{"compound": "MoVSe3Te", "space_group": "No. 156", "method": "DFT-HSE06", "largest spin moment on one atom [μB]": 1.314}
{"compound": "Zr3Ni2Cu", "space_group": "Cmmm", "method": "vdW-DF3-opt2", "density of states within about 0.2 eV of the Fermi level [states/eV per atom]": 1.121}
{"compound": "MgNbMn4", "space_group": "No. 216", "method": "DFT-r2SCAN", "interband ε2 (3 eV)": 16, "interband ε2 (5 eV)": 8.6}
{"compound": "Au3NbSe3Te", "space_group": "No. 160", "method": "WC", "calculated smallest direct gap [eV]": 1.074}
{"compound": "SrCa(O2)2", "space_group": "No. 12", "method": "DFT-r2SCAN", "electron mass (at 32° from a) [m_e]": 0.34, "electron mass (at 32° from the normal to the ab plane) [m_e]": 1.0, "electron mass (along b) [m_e]": 27}
{"compound": "Tm5Ge3C", "space_group": "No. 193", "method": "DFT-r2SCAN", "plasma frequency [eV]": 2.03, "rms Fermi velocity [×10⁵ m/s]": 2.26, "resistivity times mean free path [×10⁻¹⁶ Ω m²]": 29.5, "lowest plasma frequency [eV]": 1.26, "highest plasma frequency [eV]": 3.03, "resistivity times mean free path along best axis [×10⁻¹⁶ Ω m²]": 14.5}
{"compound": "YF3", "space_group": "P63/m", "system": "Ca on Y's site, in the growth that favours it most", "method": "r²SCAN with HSE06 band edges", "remark": "further charges may be stable", "formation energy with Fermi level in mid gap [eV]": -1.64}
{"compound": "CaYGa2Al2", "space_group": "No. 164", "method": "DFT-r2SCAN", "quadrupole coupling size (Al) [MHz]": 4.44, "highest NQR line (Al) [MHz]": 1.33}
{"compound": "InNiF6", "space_group": "No. 148", "system": "moments aligned ferromagnetically", "method": "DFT-r2SCAN", "remark": "doubtful: it includes the strain energy of another functional's geometry", "formation energy [eV per atom]": -2.32}
{"compound": "TaWB2", "space_group": "No. 38", "method": "DFT-r2SCAN", "shear modulus [GPa]": 216, "Young's modulus [GPa]": 532, "Poisson ratio": 0.23, "density [g/cm³]": 14.9, "hydrostatic bulk modulus [GPa]": 330, "universal anisotropy index": 0.14, "expt.": "Ta0.5W0.5B (alloy, Cmcm): bulk modulus 337 GPa (radial X-ray diffraction in a diamond-anvil cell)"}
{"compound": "α-Ga2O3", "space_group": "No. 167", "system": "ion: Cu, by: interstitial, directions: 1", "method": "a search for hops corrected in HSE06 (with a learned potential, which alone relaxed some or all structures)", "migration barrier for interstitial Cu along the easiest path, by HSE06 [eV]": 1.883}
{"compound": "As7S73Te20 glass", "method": "r²SCAN+rVV10", "remark": "a learned potential made the glass", "harmonic heat capacity (500 K) [J/(g K)]": 0.443, "harmonic heat capacity (600 K) [J/(g K)]": 0.448}
{"compound": "ZnHfN2", "space_group": "P3m1", "system": "interstitial Au", "method": "a hydrogen-like model (on r²SCAN's band mass)", "remark": "a hydrogen-like estimate", "defect's donor level, below the conduction-band bottom [eV]": 0.01}
{"compound": "CaLaAgAu", "space_group": "No. 216", "method": "DFT-r2SCAN", "electrons per atom (filled shells, Au 5d)": 9.7, "band centre from the Fermi level (filled shells, Au 5d) [eV]": -4.73}
{"compound": "YAl2Ge", "space_group": "No. 123", "method": "DFT-r2SCAN", "resistivity times mean free path along worst axis [×10⁻¹⁶ Ω m²]": 12.8}
{"compound": "BaNiGe3", "space_group": "No. 107", "system": "constrained to the BaPtGe3 lattice", "method": "DFT-PBEsol", "density of states within about 0.2 eV of the Fermi level [states/eV per atom]": 0.411}
{"compound": "LaTiO3(001) slab", "space_group": "No. 12", "system": "11.7 Å slab", "method": "HISS+SOC", "surface electron affinity [eV]": 2.56}
{"compound": "Ba8Zr3Sb4O24", "space_group": "No. 139", "method": "G0W0 from r²SCAN, before the exciton", "calculated band gap by G0W0, before the exciton [eV]": 5.59}
{"compound": "Cu5Ga2S7", "space_group": "No. 5", "method": "DFT-r2SCAN", "calculated band gap [eV]": 0.00}
{"compound": "AlAs0.8125P0.1875/In0.375Ga0.625P on In0.625Ga0.375P(110)", "method": "HSE06 with spin–orbit coupling", "electron barrier from the first layer into the second [eV]": -0.030, "hole barrier from the first layer into the second [eV]": -0.198, "calculated first layer's gap [eV]": 1.933, "calculated second layer's gap [eV]": 1.705}
{"compound": "Sc5ZrRh4", "space_group": "No. 123", "method": "PET-OMat-S (machine-learned potential)", "bulk modulus [GPa]": 110}
{"compound": "Rh2PtCu", "space_group": "No. 119", "method": "DFT-r2SCAN", "colour CIELAB (L*)": 90, "colour CIELAB (a*)": 0.00, "colour CIELAB (b*)": 3, "colour CIELAB (C*)": 3}
{"compound": "Cd4Te3Se", "space_group": "No. 160", "system": "H interstitial defect, at the allowed chemical potentials that minimize its formation energy", "method": "r²SCAN+rVV10 with HSE06 band edges", "formation energy with Fermi level at valence band top (charge +1) [eV]": 0.99, "formation energy with Fermi level at valence band top (charge -1) [eV]": 2.93}
{"compound": "Nb3SIBr6", "space_group": "No. 156", "method": "r²SCAN+rVV10", "electron mass (in the ab plane) [m_e]": 10, "electron mass (along c) [m_e]": 1.5}